Q: What does hybrid DFT (HSE06) give for wurtzite BP (P63mc) (+3% uniaxial strain along [11-20], other dimensions held)?
A: The theoretical Eg (direct) is 3.300 eV.
Experimentally, BP (F-43m) has a smallest direct gap of 4.25 eV (film, photo- and electroreflectance).

Task: estimate the r2SCAN + spin-orbit coupling result for free carriers (electrons) in CdMg2Te3 (Cc).
Answer: thermopower at 600 K for a doping level of 1e+18 cm⁻³ -366 uV/K, thermopower at 600 K for a doping level of 1e+19 cm⁻³ -181 uV/K and thermopower at 600 K for a doping level of 1e+20 cm⁻³ -59 uV/K